Within r2SCAN, Mg₂Ga intermetallic in P6̄2c is found to have a volume of 19.6 A^3/atom. When it is measured, the volume is 20.15 Å³/atom (diffraction).
BaPdSb in I41md was studied in r2SCAN+rVV10, where its barium electric field gradient (Vzz) equals -3.25 ×10²¹ V/m², its EFG asymmetry (Ba) equals 0.18, its abs(CQ) for Ba equals 18.5 MHz, its frequency of the uppermost Ba NQR line equals 9.31 MHz, its palladium electric field gradient (Vzz) equals 9.86 ×10²¹ V/m² and its EFG asymmetry (Pd) equals 0.08.
Within HSE06+D3, Cu₄KAsTe in R3m is found to have a mass density of 6.48 g/cc and an energy relative to the most stable decomposition products of 62 meV/atom.
Within r2SCAN, aluminum tantalum nitride (Al₃TaN₄) in P6₃mc is found to have a calculated band gap Eg of 0.56 eV.
Within r2SCAN, PuB₂H₈ in R3̄m is found to have an imaginary dielectric function ε2 (interband only) at 3 eV of 0.80 and an imaginary dielectric function ε2 (interband only) at 5 eV of 0.66.
Within r2SCAN with HSE06 band edges, O on S's site in BiGa2S4 in P4/nnc (in the growth that favours it most) (remark: further charges may be stable) is found to have a defect formation energy with EF halfway between the VBM and CBM of 0.69 eV.
Within r2SCAN, Au2InSb in Amm2 is found to have an indium electric field gradient (Vzz) of 3.32 ×10²¹ V/m², an EFG asymmetry (In) of 0.13, an abs(CQ) for In of 62.0 MHz, a frequency of the uppermost In NQR line of 10.3 MHz, an antimony electric field gradient (Vzz) of -5.69 ×10²¹ V/m² and an EFG asymmetry (Sb) of 0.87.
Within r2SCAN, the (100) ordered Ga₀.₅Al₀.₅P surface in P4̄m2 (GaP-terminated, with AlP beneath, from the bulk band edges) is found to have a surface ionisation energy of 5.80 eV.